DFT results

Within r2SCAN, YGa2 in P6/mmm is found to have an energy of formation of -0.77 eV/atom. Experimentally, it has a formation enthalpy of -204 kJ/mol, or -0.706 eV per atom (by direct synthesis calorimetry). PtSeS in P6_3mc was studied in HSE06, where its calculated least direct gap equals 1.57 eV. Within r²SCAN+rVV10, MgInAlO4 in C2/m is found to have a density of 4.95 g/cm³, an energy above competing phases of 29 meV/atom and a cohesive energy of 5.54 eV/atom. orthorhombic iron diselenide (+2.4% (100) biaxial strain) was studied in PBEsol, where its longest distance from Fe to its first shell of neighbours equals 2.368 Å and its strain normal to the (100) plane equals -1.470 %. Within r2SCAN, cubic lithium antimonide is found to have a net moment of 0.00 μB/atom. AgCuAl2 in Fm-3m was studied in LDA, where its lowest optical phonon at the zone centre (negative if imaginary) equals 95.16 cm⁻¹. CaBeAs2 in P4/nmm was studied in r²SCAN+rVV10, where its density equals 4.39 g/cm³, its energy above competing phases equals 18 meV/atom, its cohesive energy equals 3.85 eV/atom and its states at Fermi level equals 0.13 per eV per atom. Within r2SCAN, Pd7TlB in F-43m is found to have a net moment of 0.00 μB/atom. CaMgFeH6 in P-3m1 was studied in PBE, where its net moment equals 0.00 μB/atom. Within PET-OMAD-S (machine-learned potential), CuAu-ordered GaP0.5As0.5 in P-4m2 is found to have a shear modulus (Hill average) of 40.54 GPa, a Young's modulus (Hill average) of 102.3 GPa, an elastic constant C11 of 134.0 GPa, an elastic constant C12 of 27.92 GPa, an elastic constant C13 of 53.08 GPa and an elastic constant C33 of 106.5 GPa. Within r2SCAN, Rh3InC in Pm-3m is found to have a density of 10.63 g/cm³, an energy above competing phases of 32 meV/atom, a cohesive energy of 5.47 eV/atom and a states at Fermi level of 0.17 per eV per atom. TmNi2Sn in P63/mmc was studied in r2SCAN, where its volume equals 16.9 Å³/atom. Cs2NbO3F in Cm was studied in DD-RSH-CAM with spin-orbit coupling, where its calculated band gap equals 5.35 eV. SrSb3 in Pm-3m was studied in r²SCAN+rVV10, where its volume equals 28.6 Å³/atom. Within PBE+D3(BJ), a free-standing 2D crystal of indium monosulfide in P6_3/mmc (3 ML) is found to have a cleavage energy of 0.30 J/m2. HgBr2 in P-3m1 was studied in r²SCAN+D4, where its density-of-states mass of the electrons equals 0.28 mₑ, its electrons' least distance to the next band, among the states near their edge equals 3.56 eV, its electron mass in the lightest direction equals 0.29 mₑ, its electron mass in the heaviest direction equals 0.29 mₑ, its electrons' distance to the next band at their edge equals 3.66 eV and its density-of-states mass of the holes equals 4.56 mₑ.